Calculated properties

We ran r2SCAN+rVV10 on amorphous hafnium titanium aluminum zirconium oxide (Ti/(Hf+Ti+Al+Zr) = 0.31, Al/(Hf+Ti+Al+Zr) = 0.15, Zr/(Hf+Ti+Al+Zr) = 0.12) (remark: a learned potential made the glass) and found that its harmonic heat capacity (500 K) is 0.473 J/(g K) and its harmonic heat capacity (600 K) is 0.491 J/(g K).
We ran r2SCAN+rVV10 on C₅H₁₁IN₂OS (#2) and found that its volume is 10.9 Å³ per atom.
When Ti2P (Pnma) is calculated with r2SCAN, the volume is 14.7 Å³ per atom. In experiments on Ti2P (P-62m), the volume is 14.75 Å³/atom (diffraction).
When ordered TaW₀.₅Mo₀.₅C₂ (#156) is calculated with HSE06, the density of states within about 0.2 eV of the Fermi level is 0.515 states/eV per atom.